DFT results

| Crystal | Symmetry | Case | Method | Remark | Result | expt. |
|---|---|---|---|---|---|---|
| hexagonal Hf₃Ir₂CuAl₃ | P6̄2m | - | DFT-r2SCAN | - | energy above the convex hull 11 meV atom⁻¹; atomisation energy per atom 6.15 eV/atom; electronic density of states at the Fermi level N(EF) 0.22 per eV per atom; Sommerfeld parameter γ from the bare DOS at EF 4.68 mJ/(mol K²); volumetric mass density 11.76 g/cc; DFT+SOC formation energy -0.824 eV/atom | - |
| tetragonal MoPt₁₂Al₃ | P4/mmm | - | DFT-r2SCAN | - | energy above the convex hull 20 meV atom⁻¹; atomisation energy per atom 5.90 eV/atom; electronic density of states at the Fermi level N(EF) 0.52 per eV per atom; Sommerfeld parameter γ from the bare DOS at EF 19.5 mJ/(mol K²); volumetric mass density 17.55 g/cc; DFT+SOC formation energy -0.590 eV/atom | - |
| Sr6IrZn2 | P21/c | - | DFT-r2SCAN | - | energy above the convex hull 66 meV atom⁻¹; atomisation energy per atom 2.46 eV/atom; electronic density of states at the Fermi level N(EF) 0.64 per eV per atom; Sommerfeld parameter γ from the bare DOS at EF 13.68 mJ/(mol K²); volumetric mass density 4.01 g/cc; DFT+SOC formation energy -0.128 eV/atom | - |
| Nb6CN5 | P-31m | - | PBEsol+DMFT | - | γ 9.49 mJ/(mol K²) | - |
| rhombohedral HgCdTeSe | R3m | - | r²SCAN+rVV10 | - | energy above the convex hull 41 meV atom⁻¹; atomisation energy per atom 2.22 eV/atom; electronic density of states at the Fermi level N(EF) 0.003 per eV per atom; Sommerfeld parameter γ from the bare DOS at EF 0.024 mJ/(mol K²); volumetric mass density 6.83 g/cc; DFT+SOC formation energy -0.411 eV/atom | - |
| zinc blende gallium nitride (GaN) | F4̄3m | - | DFT-PBEsol | - | average linear thermal expansion coefficient at 300 K 3.887 ppm/°C; overall Grueneisen parameter (T = 300 K) 0.847; Cp at 300 K 35.58 J/(mol K); 298.15 K entropy 32.78 J/(mol K) | GaN (P63mc): heat capacity 36 J/(mol K), standard entropy 36.5 J/(mol K) (powder, 298 K, heat-capacity calorimetry); GaN (hexagonal, P63mc): linear thermal expansion coefficient 5.59 10⁻⁶/K (used for in-plane mismatch) |
| cubic TiW₂Mn | F4̄3m | - | DFT-r2SCAN | - | energy above the convex hull 101 meV atom⁻¹; atomisation energy per atom 5.96 eV/atom; electronic density of states at the Fermi level N(EF) 0.55 per eV per atom; Sommerfeld parameter γ from the bare DOS at EF 5.16 mJ/(mol K²); volumetric mass density 13.06 g/cc; DFT+SOC formation energy 0.022 eV/atom | - |
| orthorhombic NiRhSn₂ | Pnnm | - | DFT-r2SCAN | - | energy above the convex hull 20 meV atom⁻¹; atomisation energy per atom 4.49 eV/atom; electronic density of states at the Fermi level N(EF) 0.44 per eV per atom; Sommerfeld parameter γ from the bare DOS at EF 4.12 mJ/(mol K²); volumetric mass density 9.11 g/cc; DFT+SOC formation energy -0.336 eV/atom | - |
| amorphous Ga₂O₃-doped ZnO (21.2 mol% Ga₂O₃) | - | - | r²SCAN+rVV10 | a learned potential made the glass | S_vib(300 K) 2.66 k_B per atom; zero point energy EZP 62.8 meV atom⁻¹ | - |
| tetragonal Cu₂SnGaP₄ | I4̄ | keeping the Cu₂SnSiP₄ lattice | PBEsol+DMFT | - | γ 8.976 mJ/(mol K²) | - |
| monoclinic Ba₂Pd₆CuSi | C2/m | - | DFT-r2SCAN | - | energy above the convex hull 55 meV atom⁻¹; atomisation energy per atom 4.27 eV/atom; electronic density of states at the Fermi level N(EF) 0.33 per eV per atom; Sommerfeld parameter γ from the bare DOS at EF 7.7 mJ/(mol K²); volumetric mass density 7.96 g/cc | - |
| PtPd3Ni4 | I4/mmm | - | PBEsol+DMFT | - | γ 87.12 mJ/(mol K²) | - |
| orthorhombic LaTi₃ | Cmmm | - | PBEsol+DMFT | - | γ 17.144 mJ/(mol K²) | - |
| GeSiS2Se2 | C2 | - | DFT-PBEsol | - | wavenumber of the lowest-lying optical phonon at the Brillouin zone centre (negative if imaginary) 57.06 1/cm; mean electronic dielectric constant ε∞ 6.686; average linear thermal expansion coefficient at 300 K 11.95 ppm/°C; overall Grueneisen parameter (T = 300 K) 0.484; Cp at 300 K 133.26 J/(mol K); 298.15 K entropy 189.12 J/(mol K) | - |
| rhombohedral Nb₄Pt | R3̄m | - | PBEsol+DMFT | - | γ 13.875 mJ/(mol K²) | - |
| tetragonal HfMn₃Pd₁₂ | P4/mmm | - | DFT-r2SCAN | - | energy above the convex hull 5 meV atom⁻¹; atomisation energy per atom 4.57 eV/atom; electronic density of states at the Fermi level N(EF) 0.63 per eV per atom; Sommerfeld parameter γ from the bare DOS at EF 23.7 mJ/(mol K²); volumetric mass density 11.13 g/cc; DFT+SOC formation energy -0.493 eV/atom | - |
| C15 TaV₂ | - | -3% [110] uniaxial strain | PBEsol+DMFT | - | γ 12.330 mJ/(mol K²) | - |
| monoclinic Sr₃Ca₂Ag₄ | C2/m | - | DFT-r2SCAN | - | energy above the convex hull 69 meV atom⁻¹; atomisation energy per atom 2.54 eV/atom; electronic density of states at the Fermi level N(EF) 0.66 per eV per atom; Sommerfeld parameter γ from the bare DOS at EF 13.95 mJ/(mol K²); volumetric mass density 4.42 g/cc | - |
| PtAlSi | F-43m | - | DFT-r2SCAN | - | energy above the convex hull 0.0 meV atom⁻¹; atomisation energy per atom 5.44 eV/atom; electronic density of states at the Fermi level N(EF) 0.30 per eV per atom; Sommerfeld parameter γ from the bare DOS at EF 2.13 mJ/(mol K²); volumetric mass density 8.52 g/cc; DFT+SOC formation energy -0.798 eV/atom | - |
| orthorhombic IrCo₅Ag₂ | Amm2 | - | PBEsol+DMFT | - | γ 322.48 mJ/(mol K²) | - |
| orthorhombic Sr₃Pt₄As₄ | Pmmm | - | DFT-r2SCAN | - | energy above the convex hull 40 meV atom⁻¹; atomisation energy per atom 4.61 eV/atom; electronic density of states at the Fermi level N(EF) 0.41 per eV per atom; Sommerfeld parameter γ from the bare DOS at EF 10.8 mJ/(mol K²); volumetric mass density 9.38 g/cc; DFT+SOC formation energy -0.987 eV/atom | - |
| amorphous Co₈₂Zr₁₈ | - | - | DFT-r2SCAN | a learned potential made the glass | S_vib(300 K) 3.85 k_B per atom; zero point energy EZP 33.2 meV atom⁻¹ | - |
| orthorhombic CsAuTe | Pmma | - | r²SCAN, harmonic, at constant volume | - | constant-volume heat capacity at 298 K (r2SCAN, harmonic approximation) 73.8 J/(mol K) | - |
| Pt6CuGa2 | P42/mnm | - | DFT-r2SCAN | - | energy above the convex hull 59 meV atom⁻¹; atomisation energy per atom 5.25 eV/atom; electronic density of states at the Fermi level N(EF) 0.61 per eV per atom; Sommerfeld parameter γ from the bare DOS at EF 12.96 mJ/(mol K²); volumetric mass density 17.38 g/cc; DFT+SOC formation energy -0.370 eV/atom | - |
| tetragonal LaFe₄Al₈ | I4/mmm | - | PBEsol+DMFT | - | γ 128.86 mJ/(mol K²) | - |
| monoclinic K₃CdF₆ | P2₁/c | - | DFT-r2SCAN | - | energy above the convex hull 20 meV atom⁻¹; atomisation energy per atom 3.42 eV/atom; electronic density of states at the Fermi level N(EF) 0.96 per eV per atom; Sommerfeld parameter γ from the bare DOS at EF 22.6 mJ/(mol K²); volumetric mass density 3.19 g/cc | - |
| orthorhombic ScHf₃Ir₄ | Pmmm | - | DFT-r2SCAN | - | energy above the convex hull 68 meV atom⁻¹; atomisation energy per atom 7.45 eV/atom; electronic density of states at the Fermi level N(EF) 0.66 per eV per atom; Sommerfeld parameter γ from the bare DOS at EF 12.40 mJ/(mol K²); volumetric mass density 16.33 g/cc; DFT+SOC formation energy -0.998 eV/atom | - |
| amorphous S₇₃As₁₉Te₈ | - | - | r²SCAN+rVV10 | a learned potential made the glass | S_vib(300 K) 4.17 k_B per atom; zero point energy EZP 38.0 meV atom⁻¹ | - |
| monoclinic La₄Ni₂Sn₅ | C2/m | - | DFT-r2SCAN | - | energy above the convex hull 0.0 meV atom⁻¹; atomisation energy per atom 4.53 eV/atom; electronic density of states at the Fermi level N(EF) 0.53 per eV per atom; Sommerfeld parameter γ from the bare DOS at EF 13.9 mJ/(mol K²); volumetric mass density 7.29 g/cc; DFT+SOC formation energy -0.779 eV/atom | - |
| Na2LiMnF5 | Ima2 | - | a learned potential, harmonic, at constant volume, on a structure that the potential relaxed and DFT didn't | - | harmonic phonon heat capacity at 298 K calculated with a machine-learned potential 194.4 J/(mol K) | - |
| amorphous SnO₂-ZnO-HfO₂-GeO₂ (14 mol% ZnO, 12 mol% HfO₂ and 6 mol% GeO₂, balance SnO₂) | - | - | r²SCAN+rVV10 | a learned potential made the glass | S_vib(300 K) 2.39 k_B per atom; zero point energy EZP 68.4 meV atom⁻¹ | - |
| orthorhombic LuCoC₂ | Amm2 | - | DFT-r2SCAN | - | energy above the convex hull 0.0 meV atom⁻¹; atomisation energy per atom 6.44 eV/atom; electronic density of states at the Fermi level N(EF) 0.38 per eV per atom; Sommerfeld parameter γ from the bare DOS at EF 3.56 mJ/(mol K²); volumetric mass density 9.50 g/cc | Sommerfeld coefficient 5.92 mJ/(mol K²) (from 1.7 to 7.7 K, from the heat capacity, on a single crystal) |